DFT results

At the r²SCAN+D4 level, Zr(CN2)2 in Pbcn shows a volume of 15.3 Å³ per atom.

According to r²SCAN, intermetallic ThPtBe in P-6m2 has a volume of 19.7 Å³ per atom.

At the r²SCAN level, intermetallic Ca2Mn5Ga3 in I4/mmm shows a volume of 19.2 Å³ per atom.

At the r²SCAN+rVV10 level, NaTlCl2 in Cmcm shows a volume of 26.2 Å³ per atom.

At the r²SCAN level, barium copper oxide (BaCuO2) in Cmcm shows a volume of 18.0 Å³ per atom.

At the PET-OMAD-S (machine-learned potential) level, Ru4Al3Si in Im-3m shows a volume of 12.8 Å³ per atom.

At the r²SCANh level, Lu2Hf2O7 pyrochlore shows a volume of 12.6 Å³ per atom.

According to MACE-MPA-0 (machine-learned potential), potassium yttrium tin oxide (KYSn2O6) in Amm2 (initial space group Amm2) has a volume of 13.7 Å³ per atom.

At the r²SCAN level, silver niobium oxide (AgNbO3) in R-3 shows a volume of 13.5 Å³ per atom. When AgNbO3 (Pbcm) is measured, the volume is 12.15 Å³/atom (292 K, diffraction).

According to r²SCAN, thallium bismuth tin selenide (Tl3BiSnSe4) in P3m1 has a volume of 30.5 Å³ per atom.

At the PBE level, half-Heusler TiPdSb shows a volume of 20.3 Å³ per atom.

According to r²SCAN+rVV10, La5Ge3N in P63/mcm has a volume of 26.3 Å³ per atom.

At the PET-MAD-S 1.6 (machine-learned potential) level, GaSb-I (-3.6% equibiaxial strain in (001)) shows a volume of 27.8 Å³ per atom.

At the PBE level, intermetallic TaWCo6 in P-6m2 shows a volume of 11.7 Å³ per atom.

At the r²SCAN level, HgTa2S6 in C2/m shows a volume of 20.4 Å³ per atom.

According to r²SCAN+rVV10, sodium copper zinc telluride (NaCuZnTe2) in P3m1 has a volume of 24.4 Å³ per atom.

At the r²SCAN level, LuSe2 in P4/nmm shows a volume of 22.0 Å³ per atom.

At the LDA level, SrHCl in P4/nmm shows a volume of 18.0 Å³ per atom. In the lab, it shows a volume of 19.55 Å³/atom (diffraction).

According to r²SCAN+U+rVV10, lithium manganese fluoride (LiMnF4) in C2/c has a volume of 10.6 Å³ per atom.

At the r²SCAN level, lithium yttrium antimonide (Li6YSb3) in Immm shows a volume of 21.1 Å³ per atom.

According to PBEsol, titanium platinum cobalt silicide (TiPtCo2Si4) in Pm has a volume of 13.4 Å³ per atom.

According to r²SCAN, PdAgH in P4/mmm has a volume of 11.6 Å³ per atom.

According to r²SCAN+rVV10, Na2Be4SiP2 in I4/mmm has a volume of 14.5 Å³ per atom.

According to r²SCAN+rVV10, TlGeH in P-3m1 has a volume of 22.7 Å³ per atom.

At the r²SCAN level, Li3Mo6S8 in R3 shows a volume of 17.3 Å³ per atom.

According to r²SCAN, GaBPSb in P3m1 (+3% equibiaxial strain in (0001)) has a volume of 20.3 Å³ per atom.

At the r²SCAN level, niobium tin hydride (Nb3SnH) in Ama2 shows a volume of 15.4 Å³ per atom.

At the PBE level, barium gadolinium palladium oxide (BaGd2PdO5) in P4/mbm shows a volume of 14.6 Å³ per atom. In experiments on it, the volume is 14.25 Å³/atom (diffraction).

According to rev-vdW-DF2, BN in Fmm2 has a volume of 9.0 Å³ per atom. In experiments on BN (F-43m), the volume is 5.91 Å³/atom (diffraction).

According to r²SCAN+rVV10, Rb6Po2S in P-3m1 has a volume of 48.3 Å³ per atom.

At the r²SCAN+rVV10 level, NbBr3F6 in C2 shows a volume of 19.9 Å³ per atom.

According to r²SCAN, vanadium iron nickel phosphide (V2FeNiP2) in Pmc21 has a volume of 11.5 Å³ per atom.